UMn4Al8 (I4/mmm): theory against experiment

### Volume
| source | value | notes |
|---|---|---|
| MACE-MPA-0 (machine-learned potential) | 14.97 Å³/atom | calculated |
| r2SCAN | 15.58 Å³/atom | calculated |
| experiment | 15.17 Å³/atom | diffraction |

### Density
| source | value | notes |
|---|---|---|
| r2SCAN | 5.52 g/cm³ | calculated |
| experiment | 5.6 g/cm³ | ThMn12 type, X-ray density |